| crystal | symmetry | case | method | remark | result | expt. |
|---|---|---|---|---|---|---|
| Sr2SnSe4 | P21/m | - | r2SCAN+rVV10 | - | Sn-site V_zz -2.54 ×10²¹ V/m²; quadrupole asymmetry parameter for tin 0.23 | - |
| orthorhombic NiGe | Pnma | -2% uniaxial strain along [001] | PET-OMAD-S (machine-learned potential) | - | volume 13.0 A^3/atom | unstrained NiGe (Pnma): volume = 13.40 Å³/atom (diffraction) |
| LaMgCu₂ | P6₃/mmc, No. 194 | - | phonons alone in r2SCAN, at 300 K | - | electron MFP at room temperature (r²SCAN, incl. SOC correction if any) 4.0 nm; ρ_ph(300 K) 35.61 μΩ-cm | - |
| Mg₆InGa₅ | Immm, No. 71 | - | DFT (r2SCAN) | - | ε″ (interband, 0.5 eV) 31; ε″ (interband, 0.75 eV) 11; ε″ (interband, 1 eV) 38; ε″ (interband, 1.25 eV) 25; ε″ (interband, 1.5 eV) 11; ε″ (interband, 2 eV) 20 | - |
| Ta₂O₅ | C2/m, No. 12 | (010) slab, Ta₂O₅ termination above Ta₂O₅ | DFT (r2SCAN) | - | specific surface energy 0.88 J m-2 | - |
| CsCuO | Cmcm, No. 63 | - | r2SCAN and r2SCAN+rVV10 | - | highest longitudinal-optic (LO) polar mode frequency 657 cm-1 | - |
| CoSF | P2/m, No. 10 | (001) slab, F termination above Co, from the bulk band edges | DFT (r2SCAN) | - | surface IP 6.29 eV | - |
| SrScCu₂ | P4/mmm, No. 123 | - | DFT (r2SCAN) | - | λ_dip (reflectance) 430 nm; R_min at the reflectivity dip 37 % | - |
| La₂Pt₄Zn₃Ge | P4̄m2, No. 115 | - | DFT (r2SCAN) | - | density of states at the Fermi energy including spin-orbit interaction 0.51 per eV per atom | - |
| Hf₂CSe MAX phase | - | - | DFT (r2SCAN) | - | nearest-neighbour Hf–C distance 2.30 Å; nearest-neighbour Hf–Se distance 2.77 Å | - |
| Y4Sb2TeSe | P2/m | - | r2SCAN+rVV10 | - | energy width ΔE of the hyperbolic window 0.00 eV; absorptive part ε_2 of the interband dielectric function averaged from 800 to 2500 nm 2.1 | - |
| Rb₂UPuSe₆ | Fm3̄m, No. 225 | - | r2SCAN+rVV10 | - | C_abs/V of a small sphere in water (400–700 nm) 13 μm²/μm³; C_abs/V of a small sphere in water (700–1350 nm) 7.2 μm²/μm³ | - |
| MgMnCuPt | F4̄3m, No. 216 | - | r2SCAN+rVV10 | not the ground state | average DOS within approximately ±0.2 eV of the Fermi level 0.403 states/eV per atom; mean magnitude of the group velocity on the Fermi surface 8.004 10⁵ m/s; spin polarization around the Fermi energy -24.24 %; largest on-site spin moment 4.105 μB | - |
| Ca₃IrO₆ | P2₁/c, No. 14 | (101̄) slab, O termination above O, from the bulk band edges | DFT (r2SCAN) | - | surface IP 5.77 eV | - |
| Ba2LaTaO6 | R-3 | at 6 GPa | HSE06@PBE | - | calculated E_gap 5.45 eV | - |
| Sr₄Bi₂O | I4mm, No. 107 | Cs replacing Sr (CsSr) | a hydrogen-like model (on r2SCAN+rVV10's band mass) | a hydrogen-like estimate | acceptor ionisation energy (E_A − E_V) 0.01 eV; deepest defect transition level, from the nearer of the VBM and CBM 0.01 eV | - |
| AgV₃O₈ | P3̄m1, No. 164 | - | DFT (r2SCAN) | - | average Bader volume of Ag 18.0 Å³; average Bader volume of V 7.1 Å³; average Bader volume of O 15.2 Å³ | - |
| NpMnCoP₂ | I4̄m2, No. 119 | - | DFT (r2SCAN) | - | nearest-neighbour Co–P distance 2.20 Å; nearest-neighbour Mn–P distance 2.20 Å; nearest-neighbour Np–P distance 3.04 Å | - |
| Hf2Ti4Au3C3 | C2/c | - | DFT (r2SCAN) | - | per-atom electron population of the occupied Hf(5d) states 2.9; barycentre of the filled part of the Hf 5d band referenced to the Fermi energy -2.92 eV; per-atom electron population of the occupied Ti(3d) states 2.8; barycentre of the filled part of the Ti 3d band referenced to the Fermi energy -2.40 eV; per-atom electron population of the occupied Au(5d) states 9.6; barycentre of the filled part of the Au 5d band referenced to the Fermi energy -5.01 eV | - |
| Y5Ru4Zn | P4/mmm | - | DFT (r2SCAN) | - | Zn-site V_zz -0.70 ×10²¹ V/m²; quadrupole asymmetry parameter for zinc 0.00; Zn quadrupolar coupling constant C_Q (absolute value) 2.07 MHz; highest zero-field quadrupole resonance frequency of the Zn nuclei 0.621 MHz | - |
| LiCa₄B₃N₆ | Im3̄m, No. 229 | - | DFT (r2SCAN) | - | c_v at 298 K 0.880 J/g·K | - |
| NbRuSi | Ima2, No. 46 | - | DFT (r2SCAN) | - | worst-axis ρ_0λ 58.0 ×10⁻¹⁶ Ω m² | - |
| Zr₅Te₄ | I4/m, No. 87 | (001) slab, d_slab = 7.6 Å | hybrid DFT (HSE06) | - | WF 3.60 eV | - |
| CsNi₃Ge₄ | R3̄m, No. 166 | - | DFT-PBEsol | - | bulk modulus B 29 GPa | - |
| antiperovskite Mn3NiN | Pm-3m | - | DFT-PBEsol | - | electronic mean free path λ at room temperature weighted by contribution to the current 1.1 nm; absolute spin polarisation of the current 0.0 % | - |
| Heusler MgPd₂Sb | - | - | DFT (r2SCAN) | - | electron-phonon coupling strength 0.80; share of the total EPC constant due to the three lowest-frequency phonon branches 69 %; T_c 2.6 K; anisotropic superconducting transition temperature 2.9 K; Tc (McMillan) 2.8 K; Allen-Dynes superconducting critical temperature 3.0 K | electron–phonon coupling constant = 0.53 (polycrystal, by McMillan's formula, inverted McMillan formula) |
| CoRu3 | P-3m1 | - | DFT (r2SCAN) | - | E_form 0.08 eV/atom | - |
| Li₂Cu₅Si₄O₁₄ | P1̄, No. 2 | - | r2SCAN+U | - | net spin moment 0.00 μ_B/atom | - |
| wurtz-stannite AgCd₂GaS₄ | - | Ag monovacancy (VAg), at the allowed chemical potentials that minimize its formation energy | r2SCAN with HSE06 band edges | further charges may be stable | E_form at the VBM (q = +1) 1.33 eV; E_form at the VBM (q = 0) 1.28 eV; E_form at the VBM (q = -1) 1.59 eV | - |
| Pd4Cu3Ga | Cmmm | Cmmm order with 42% unlike pairs | DFT (r2SCAN) | doubtful: it includes the strain energy of another functional's geometry | E_form -0.35 eV/atom | - |
| Ba3Zn2In | P4/mmm | - | DFT (r2SCAN) | - | per-atom electron population of the occupied In(5p) states 2.7; barycentre of the filled part of the In 5p band referenced to the Fermi energy -0.97 eV | - |
| IrCu₂Zn₅ | I4/mmm, No. 139 | - | DFT (r2SCAN) | - | nearest-neighbour Cu–Zn distance 2.52 Å; nearest-neighbour Ir–Zn distance 2.66 Å; distance between nearest zinc atoms 2.66 Å | - |